Computed values

Within r2SCAN, Ti<sub>5</sub>Pt [Cmmm, orthorhombic] is found to have an ω<sub>p</sub> of 2.49 eV, an RMS Fermi velocity of 2.36 ×10⁵ m/s, a resistivity–mean free path product (ρλ) of 21.4 ×10⁻¹⁶ Ω m², a smallest principal plasma frequency of 2.16 eV, a maximum plasma energy ħω_p of 2.81 eV and a resistivity–mean free path product along the best axis of 19.2 ×10⁻¹⁶ Ω m².
Within rVV10, NiPSe [P3m1, trigonal] (constrained to the NiPTe lattice) is found to have a lowest optical-branch frequency at the BZ center (negative for an imaginary mode) of 120.8 1/cm.
RbTl<sub>2</sub>SeF [P2<sub>1</sub>/m, monoclinic] was studied in HSE06, where its calculated min. direct gap equals 1.55 eV, its calculated band gap including spin-orbit coupling equals 1.32 eV and its calculated minimum direct band gap with spin-orbit coupling equals 1.40 eV.
Y<sub>6</sub>Ge<sub>2</sub>Te<sub>3</sub>S [C2/m, monoclinic] was studied in r2SCAN+rVV10, where its C44 equals 73.3 GPa, its C55 equals 40.4 GPa, its C66 equals 34.8 GPa, its C15 equals 17.9 GPa, its C25 equals -9.9 GPa and its C35 equals -8.7 GPa.
RbLuP<sub>2</sub>O<sub>7</sub> [P2<sub>1</sub>/c, monoclinic] was studied in r2SCAN, where its m*<sub>DOS</sub> (electrons) equals 0.52 m0, its electron effective density of states (Nc) at 300 K equals 9.3e+18 cm^-3, its ΔE to next CB equals 1.16 eV, its hole effective mass m<sub>h</sub>* equals 14 m0, its valence band DOS mass equals 8.9 m0 and its valence band effective density of states N<sub>v</sub> at 300 K equals 6.6e+20 cm^-3.
Pt<sub>4</sub>Pd<sub>3</sub>Si [I4/mmm, tetragonal] was studied in HSEsol, where its DOS near E<sub>F</sub> (about ±0.2 eV) equals 0.711 states/eV per atom.
CePu<sub>2</sub>S<sub>3</sub> [P-3m1, trigonal] was studied in r2SCAN, where its heat of formation equals -2.2 eV per atom.
HfTi<sub>2</sub>Al<sub>5</sub> [I4/mmm, tetragonal] was studied in r2SCAN, where its heat of formation equals -0.5 eV per atom.
PbReO4F [P-1] was studied in r2SCAN+rVV10, where its volume equals 16 Å3/atom.
MgVSi<sub>2</sub>O<sub>6</sub> [C2/c, monoclinic] was studied in r2SCAN+U, where its unsigned quadrupole coupling constant (QCC) of V equals 5.24 MHz, its highest V NQR frequency equals 1.12 MHz, its electric field gradient V<sub>zz</sub> at Si equals -4.12 ×10²¹ V/m² and its silicon electric field gradient (EFG) asymmetry parameter equals 0.39.
Within r2SCAN+rVV10 shifted to the HSE06 gap, RbKSiSeS<sub>2</sub> [C2/m, monoclinic] is found to have a b-axis refractive index at 589 nm of 1.92, a refractive index n at 589 nm for polarisation normal to (100) of 2.02 and a n (E ∥ c, λ = 589 nm) of 2.08.
Na<sub>2</sub>O(111) (Fm-3m)/MoTe<sub>2</sub>(0001) (P6<sub>3</sub>/mmc) was studied in r2SCAN+rVV10 with HSE06 band edges, where its valence band offset ΔE<sub>v</sub> (positive if lower in the substrate) equals -0.111 eV and its conduction band offset ΔE<sub>c</sub> (positive if lower in the substrate) equals 2.27 eV.
P-type conduction in AuCa₂N [No. 63] was studied in HSE06 + SOC, where its thermoelectric power at 600 K and a carrier density of 1e+18 cm⁻³ equals 22 μV K⁻¹, its thermoelectric power at 600 K and a carrier density of 1e+19 cm⁻³ equals 25 μV K⁻¹, its thermoelectric power at 600 K and a carrier density of 1e+20 cm⁻³ equals 45 μV K⁻¹ and its thermoelectric power at 600 K and a carrier density of 1e+21 cm⁻³ equals 23 μV K⁻¹.
Within HSE06, corundum-type Ga<sub>2</sub>O<sub>3</sub> ((10-10) in-plane biaxial strain of -1.2%) is found to have an electron effective mass of 0.26 m0. As measured, Ga2O3 (alpha (corundum, rhombohedral), R-3c) has an electron mass of 0.316 m_e (film, along c, infrared ellipsometry).
Within MACE-MPA-0 (machine-learned potential), AlB2-type MgB<sub>2</sub> [P6/mmm, hexagonal] is found to have an incompressibility of 160 GPa. Experiment gives MgB2 (P6/mmm) a bulk modulus of 155 GPa (hexagonal MgB2 (AlB2 type), powder, 300 K, synchrotron x-ray diffraction in diamond anvil cell).
Within r2SCAN + SOC, electrons in Mg2Sn2AsP3 [C2] is found to have a thermoelectric power at 300 K and a carrier density of 1e+18 cm⁻³ of -259 μV K⁻¹, a thermoelectric power at 300 K and a carrier density of 1e+19 cm⁻³ of -100 μV K⁻¹, a thermoelectric power at 300 K and a carrier density of 1e+20 cm⁻³ of -99 μV K⁻¹ and a thermoelectric power at 300 K and a carrier density of 1e+21 cm⁻³ of -64 μV K⁻¹.
NaLiNb<sub>2</sub>O<sub>4</sub> [P-3m1, trigonal] (calculated at 600 K) was studied in r2SCAN, where its median heat-carrier MFP equals 9.6 nm, its median group velocity of heat-carrying phonons equals 4.2 km/s and its median relaxation time τ of the heat carriers equals 2.2 ps.
Within r2SCAN+rVV10 with HSE06 band edges, a vacant sulfur site (Va<sub>S</sub>) in Ag<sub>2</sub>In<sub>2</sub>Te<sub>3</sub>S [C2, monoclinic] is found to have a no. of unpaired electrons for defect charge 0 of 0.00 and a no. of unpaired electrons for defect charge -1 of 1.
Within r2SCAN+rVV10, MnPd2Te3 [P21/m] is found to have a d<sub>NN</sub>(Pd–Te) of 2.62 Å and a d<sub>NN</sub>(Mn–Pd) of 2.82 Å.
Within r2SCAN+rVV10, AcPaHfS<sub>6</sub> [P-31c, trigonal] is found to have an occupation n_5d per Hf atom of 2.5, an occupation n_3p per S atom of 4.5 and a normalized first moment of the occupied S 3p projected density of states about the VBM of -1.65 eV.
Within r2SCAN, the (100) surface plane of BaPtP [P2<sub>1</sub>3, cubic] (BaPt-terminated, with P beneath) is found to have a surface relaxation Δz of the outer Ba atoms (relative to the slab center, outward positive) of 0.14 Å and a surface relaxation Δz of the outer Pt atoms (relative to the slab center, outward positive) of -0.41 Å.
Within r2SCAN+rVV10 with HSE06 band edges, a vacant rubidium site (Va<sub>Rb</sub>) in Rb<sub>2</sub>SrThS<sub>4</sub> [P2/m, monoclinic] (1a site at x = 0, y = 0, z = 0, growth conditions giving the lowest defect formation energy) (remark: further charges may be stable) is found to have an E<sub>f</sub>(q = +1, E<sub>F</sub> = E<sub>VBM</sub>) of 1.86 eV, an E<sub>f</sub>(q = 0, E<sub>F</sub> = E<sub>VBM</sub>) of 1.46 eV and an E<sub>f</sub>(q = -1, E<sub>F</sub> = E<sub>VBM</sub>) of 1.94 eV.
Within r2SCAN+rVV10, Ba3Au2As4 [C2/m] is found to have an ε<sub>1</sub> at 633 nm of 7.3 and an imaginary permittivity ε″ at 633 nm of 9.8.
Hf<sub>2</sub>Ru<sub>12</sub>P<sub>7</sub> [P-6, hexagonal] was studied in r2SCAN, where its volume equals 14 Å3/atom.